Calculated properties

[hybrid DFT (HSE06)] hexagonal Ag₂Te (silver(I) telluride) (P6₃/mmc): average volume per atom = 25.7 Å³ per atom [measured: Ag2Te (P21/c): volume = 22.61 Å³/atom (diffraction)]